Calculated properties

[r2SCAN+rVV10] GaSb4Te7 in P-3m1: optical dielectric constant (real part, 633 nm) = 3.6, optical dielectric constant (imaginary part, 633 nm) = 45
[DFT-r2SCAN] ScPO4 in Cmcm: elastic tensor component C11 = 279 GPa, elastic tensor component C12 = 69.9 GPa, elastic tensor component C13 = 82.4 GPa, elastic tensor component C22 = 138 GPa, elastic tensor component C23 = 47.2 GPa, elastic tensor component C33 = 162 GPa
[DFT-r2SCAN] CaLaAl3O7 in P21: elastic tensor component C44 = 77.3 GPa, elastic tensor component C55 = 46.6 GPa, elastic tensor component C66 = 38.3 GPa, elastic tensor component C15 = 2.1 GPa, elastic tensor component C25 = 5.4 GPa, elastic tensor component C35 = -1.3 GPa
[DFT-r2SCAN] RuTb2Ge2 in C2/m: density of states at the Fermi energy = 0.55 per eV per atom
[r2SCAN+rVV10] Te3Se4 in C2/m: atomic volume = 30.3 Å³/atom
[r2SCAN+rVV10] MnTe in F-43m, (110) surface: surface energy σ = 0.51 J m⁻²
[DFT-r2SCAN] BaYO4B in Amm2: calculated E_g (direct) = 4.35 eV
[HSE06 + SOC] SnV4O12 in C2, electrons (remark: The electrons are so heavy that they may hop rather than move in bands, which the calculation assumes): S (300 K, doping 1e+18 cm⁻³) = -731 μV K⁻¹, S (300 K, doping 1e+19 cm⁻³) = -533 μV K⁻¹, S (300 K, doping 1e+20 cm⁻³) = -335 μV K⁻¹, S (300 K, doping 1e+21 cm⁻³) = -136 μV K⁻¹
[Boltzmann equation in the hybrid HSE06] VSnO4 in Cmmm (remark: without scattering by spins): lattice thermal conductivity anisotropy ratio κ_max/κ_min at 300 K (BTE, HSE06) = 1.83, κ_L along the lowest-κ direction at 300 K (HSE06, BTE) = 13.15 W/m-K, direction-averaged lattice thermal conductivity κ_lat at 300 K from the HSE06 phonon BTE = 18.60 W/m-K, HSE06 mean lattice thermal conductivity κ_lat at 300 K including boundary scattering in 50 nm grains = 10.9 W/m-K
[DFT-r2SCAN] Sc3P in Pnma, (301) facet: WF = 3.25 eV
[DFT-r2SCAN] Zr9Mo4P in P63/mmc: spectral reflectance R(λ) at 450 nm = 56 %, spectral reflectance R(λ) at 550 nm = 59 %, spectral reflectance R(λ) at 633 nm = 58 %, spectral reflectance R(λ) at 650 nm = 58 %
[MS1] ordered Cd0.8Hg0.2Te in I-4: calculated band gap E_g = 0.54 eV [experiment: Cd0.8Hg0.2Te (alloy, F-43m): band gap 1.05 eV (300 K, optical transmission)]
[r2SCAN+U] NASICON-type MnTi4P6O24: principal EFG component V_zz at the Mn site = -4.25 ×10²¹ V/m², EFG asymmetry parameter η at the Mn site = 0.00, Mn quadrupolar coupling magnitude = 33.9 MHz, max. NQR freq. (Mn) = 10.2 MHz, principal EFG component V_zz at the P site = -1.51 ×10²¹ V/m², EFG asymmetry parameter η at the P site = 0.86
[DFT-r2SCAN] L12 Rh3Zr in Pm-3m: superconducting energy gap = 0.096 meV, London penetration length = 38 nm, coherence length = 780 nm, phonon-enhanced Sommerfeld coefficient = 11 mJ/(K² mol of formula units), spin-summed Fermi-level DOS = 0.83 per eV per atom, plasma frequency = 6.2 eV
[DFT-r2SCAN] AgP4N7 in Pmn2_1: calculated band gap E_g = 3.57 eV
[r2SCAN+D4] VZrI6 in P-31m: calculated band gap E_g = 1.20 eV